A neutral Zr-on-Co antisite in Zr3Co2In3 (P31m) (24-atom cell) was studied in r²SCAN+rVV10, where its DOS within ~0.4 eV of EF equals 0.655 states/eV per atom.
tetragonal HfTaNb2Ni4Si8 (#107) (spins ferromagnetic) was studied in r2SCAN, where its DOS within ~0.4 eV of EF equals 0.430 states/eV per atom, its spin polarization ratio near the Fermi energy equals -16.39 % and its maximum site-projected spin moment equals 0.429 μB.
Within HSE12, a neutral vacant Y site (site 2 of 3) in tetragonal Mg4Y5Ag (#123) (40-atom cell) is found to have a DOS within ~0.4 eV of EF of 0.709 states/eV per atom.
A Sn-on-Al substitution in tetragonal UPd5Al2 (#139) (12.5% Sn) was studied in r2SCAN, where its DOS within ~0.4 eV of EF equals 0.566 states/eV per atom, its spin polarization ratio near the Fermi energy equals 57.33 %, its total magnetic moment per cell equals 9.535 μB and its maximum site-projected spin moment equals 2.405 μB.
A neutral Y vacancy in Y2SiS (I41/amd) (32-atom cell) was studied in r²SCAN+SOC, where its DOS within ~0.4 eV of EF equals 0.379 states/eV per atom.
Within r2SCAN, orthorhombic Li5MnPt6 (#71) (no spin) is found to have a DOS within ~0.4 eV of EF of 0.653 states/eV per atom.
Ba2Br5 (Ibam) (-1.5% biaxial strain in the (001) plane) was studied in r2SCAN (remark: doubtful), where its DOS within ~0.4 eV of EF equals 0.231 states/eV per atom.
Within PBEsol, neutral antisite Sn on the Ca sublattice in tetragonal Ca2AgGa6Sn (#115) (30-atom cell) is found to have a DOS within ~0.4 eV of EF of 0.288 states/eV per atom.
Within PBEsol, La4CuO7 (C2/m) (at 5 GPa) is found to have a DOS within ~0.4 eV of EF of 0.060 states/eV per atom.
Ti4ZnCoN2 (Amm2) was studied in WC, where its DOS within ~0.4 eV of EF equals 0.637 states/eV per atom.
Neutral interstitial O in rhombohedral Sc2PBi (#166) (28-atom cell) was studied in r²SCAN+D3(BJ)-ATM, where its DOS within ~0.4 eV of EF equals 0.394 states/eV per atom.
Within PBEsol, VCoIrSi3 (R3m) (2 + 2 superlattice) is found to have a DOS within ~0.4 eV of EF of 0.439 states/eV per atom.
Within GAM, orthorhombic ordered Hf0.5Ti0.5Te2 (#44) (remark: doubtful: the cell's symmetry or starting geometry may have kept it from a lower structure) is found to have a DOS within ~0.4 eV of EF of 0.673 states/eV per atom.
orthorhombic ordered Nb3In0.25Al0.75 (#47) (-1.5% uniaxial strain along [010]) was studied in PBEsol, where its DOS within ~0.4 eV of EF equals 1.212 states/eV per atom, its elastic strain energy equals 2.404 meV per atom and its stress along the uniaxial loading direction (positive for tension) equals -2.672 GPa.
orthorhombic MgPd4Zn2Ga (#65) (at 8 GPa) was studied in PBEsol, where its DOS within ~0.4 eV of EF equals 0.285 states/eV per atom.
fct FePt was studied in HSE06, where its DOS within ~0.4 eV of EF equals 0.431 states/eV per atom, its spin polarization ratio near the Fermi energy equals -49.97 % and its maximum site-projected spin moment equals 3.506 μB. Experimentally, it has an ordered moment of 2.8 μB (for Fe, by neutron diffraction, on a bulk sample).
Within r²SCAN+rVV10, cubic ZrTaV4 (#216) is found to have a DOS within ~0.4 eV of EF of 1.625 states/eV per atom.
NbC (Immm) (on the lattice of NbB) was studied in rev-vdW-DF2, where its DOS within ~0.4 eV of EF equals 0.402 states/eV per atom.
Within r²SCAN+D3(BJ), a Sn-on-Te substitution (next to 1 Ti and 2 Zr) in monoclinic ordered Zr0.5Ti0.5Te2 (#10) (1 in 16) is found to have a DOS within ~0.4 eV of EF of 0.507 states/eV per atom.
Within r2SCAN, B2 CoAl (Pm-3m) (remark: doubtful: the average over energy may be far from the value at the Fermi level itself, and can even change the other way) is found to have a DOS within ~0.4 eV of EF of 0.461 states/eV per atom.
Within PBEsol, orthorhombic ordered Ge0.25Sn0.75 (#67) is found to have a DOS within ~0.4 eV of EF of 0.173 states/eV per atom and a largest normal-mode wavenumber at the simulation cell's Brillouin-zone center of 223.4 cm^-1.
Within HSE06, monoclinic Zr6C5 (#12) (on the lattice of Ti6C5) is found to have a DOS within ~0.4 eV of EF of 0.172 states/eV per atom.
monoclinic Lu2Br5 (#11) (-1.5% uniaxial strain along [010]) was studied in r²SCAN+D3(BJ) (remark: doubtful: the average over energy may be far from the value at the Fermi level itself, and can even change the other way), where its DOS within ~0.4 eV of EF equals 0.358 states/eV per atom.
Within PBEsol, trigonal Ni2AuInSb (#156) is found to have a DOS within ~0.4 eV of EF of 0.436 states/eV per atom.
orthorhombic Be8HfSc3 (#69) was studied in PBEsol+SOC, where its DOS within ~0.4 eV of EF equals 0.649 states/eV per atom.
triclinic C9H7Bi3 (#2) was studied in LDA, where its DOS within ~0.4 eV of EF equals 0.135 states/eV per atom.
Within PBEsol, rhombohedral SrNi4O8 (#166) is found to have a DOS within ~0.4 eV of EF of 0.658 states/eV per atom, a spin polarization ratio near the Fermi energy of 45.25 % and a maximum site-projected spin moment of 0.922 μB.
A neutral La vacancy (7-fold site) in La3Zn2Sn2 (Immm) (35-atom cell) was studied in HSE06, where its DOS within ~0.4 eV of EF equals 0.604 states/eV per atom.
An Ir-on-Rh substitution (14-fold site) in tetragonal Rh3NiAl4 (#123) (1 in 12) was studied in r²SCAN+rVV10, where its DOS within ~0.4 eV of EF equals 0.337 states/eV per atom.
A Mn-on-Cu substitution in cubic AgCuAl6 (#225) (1 in 4) was studied in WC, where its DOS within ~0.4 eV of EF equals 0.395 states/eV per atom, its total magnetic moment per cell equals 2.776 μB and its maximum site-projected spin moment equals 2.920 μB.
Neutral antisite Al on the Ge sublattice in orthorhombic Ni4AlGe (#26) (24-atom cell) was studied in r2SCAN, where its DOS within ~0.4 eV of EF equals 0.550 states/eV per atom.
Within PBEsol, monoclinic Sc3CoRh2Pt6 (#12) (-3.6% biaxial strain in the (001) plane, other dimensions held) is found to have a DOS within ~0.4 eV of EF of 0.796 states/eV per atom, a spin polarization ratio near the Fermi energy of -8.83 %, a maximum site-projected spin moment of 0.767 μB, an elastic strain energy of 71.12 meV per atom and a ⟨σ∥⟩ (tension positive) of -23.38 GPa.